Simulation summary

crystal  symmetry  functional  result  measured
Cr2WF8  P-1  r²SCAN+U  largest sphere-integrated spin magnetic moment 3.13 Bohr magnetons  -
monoclinic C16H12MnN8  C2/c  r²SCAN+rVV10  largest sphere-integrated spin magnetic moment 4.18 Bohr magnetons; average spin splitting within 1 eV below the valence band maximum 0.004 eV; mean spin-splitting energy over the first 1 eV of the unoccupied bands 0.014 eV; energy of the most stable non-altermagnetic spin configuration with respect to the most stable altermagnetic one 0.0 meV per magnetic atom  -
triclinic silver palladium ruthenium fluoride (Ag2PdRuF8)  P-1  r2SCAN meta-GGA  largest sphere-integrated spin magnetic moment 1.14 Bohr magnetons  -
monoclinic iron niobium telluride (FeNbTe5)  P2_1/m  r²SCAN+rVV10  largest sphere-integrated spin magnetic moment 3.16 Bohr magnetons  -
trigonal zinc iron iridium oxide (ZnFeIrO6)  P-31c  r²SCAN+U  largest sphere-integrated spin magnetic moment 3.49 Bohr magnetons  -
NpICl3  P21/m  r²SCAN+rVV10  largest sphere-integrated spin magnetic moment 2.89 Bohr magnetons  -
Li2PuGeSe4  P2/m  r2SCAN meta-GGA  largest sphere-integrated spin magnetic moment 4.33 Bohr magnetons  -
rhombohedral Mn6Fe7 intermetallic  R-3m  r2SCAN meta-GGA  largest sphere-integrated spin magnetic moment 3.80 Bohr magnetons  -
monoclinic Y2CoGeO6  P2_1/c  r²SCAN+U  largest sphere-integrated spin magnetic moment 2.60 Bohr magnetons; energy of the most stable non-altermagnetic spin configuration with respect to the most stable altermagnetic one -1.0 meV per magnetic atom  -
tetragonal YTi2Ga2 intermetallic  I4/mmm  r2SCAN meta-GGA  largest sphere-integrated spin magnetic moment 0.86 Bohr magnetons  -
trigonal scandium indium iridium oxide (ScInIrO6)  P-31c  r2SCAN meta-GGA  largest sphere-integrated spin magnetic moment 1.07 Bohr magnetons  -
monoclinic magnesium vanadium iodide (MgV2I6)  C2/m  r²SCAN+U+rVV10  largest sphere-integrated spin magnetic moment 2.71 Bohr magnetons  -
tetragonal Cr2Pt9Ag intermetallic  P4/mmm  r2SCAN meta-GGA  largest sphere-integrated spin magnetic moment 3.17 Bohr magnetons  -
tetragonal Y2CoPt4Ga3 intermetallic  P-4m2  r2SCAN meta-GGA  largest sphere-integrated spin magnetic moment 1.99 Bohr magnetons  -
tetragonal Y2MnIr4Ga3 intermetallic  P-4m2  r2SCAN meta-GGA  largest sphere-integrated spin magnetic moment 3.64 Bohr magnetons  -
tetragonal FeSn4 intermetallic  P4/mmm  r2SCAN meta-GGA  largest sphere-integrated spin magnetic moment 2.73 Bohr magnetons  -
monoclinic lanthanum ytterbium sulfide (LaYb3S6)  P2_1/m  r²SCAN+rVV10  largest sphere-integrated spin magnetic moment 0.74 Bohr magnetons  -
tetragonal TiNiPt6 intermetallic  P4/mmm  r2SCAN meta-GGA  largest sphere-integrated spin magnetic moment 1.09 Bohr magnetons  -
orthorhombic Fe2CoRh6 intermetallic  Fmmm  r2SCAN meta-GGA  largest sphere-integrated spin magnetic moment 3.24 Bohr magnetons  -
triclinic strontium manganese molybdenum oxide (Sr2MnMoO6)  P1  r²SCAN+U  largest sphere-integrated spin magnetic moment 4.03 Bohr magnetons  Sr2MnMoO6 (P21/c): ordered moment 4.17 μB (for Mn, 1.8 K, neutron powder diffraction)
monoclinic CsGd(NH2)4  Cc  r2SCAN meta-GGA  largest sphere-integrated spin magnetic moment 6.89 Bohr magnetons; average spin splitting within 1 eV below the valence band maximum 0.006 eV; mean spin-splitting energy over the first 1 eV of the unoccupied bands 0.002 eV  -
rhombohedral copper nickel cobalt sulfide (CuNi2Co3S8)  R3m  r2SCAN meta-GGA  largest sphere-integrated spin magnetic moment 0.36 Bohr magnetons  -
Sr2GdCu2RuO8  P4/mbm  r²SCAN+U  largest sphere-integrated spin magnetic moment 6.89 Bohr magnetons; average spin splitting within 1 eV below the valence band maximum 0.009 eV; mean spin-splitting energy over the first 1 eV of the unoccupied bands 0.033 eV  Sr2GdCu2RuO8 (P4/mmm): ordered moment 7 μB (for Gd, along c)
monoclinic sodium cerium plutonium telluride (Na2CePuTe4)  P2/m  r²SCAN+rVV10  largest sphere-integrated spin magnetic moment 4.97 Bohr magnetons  -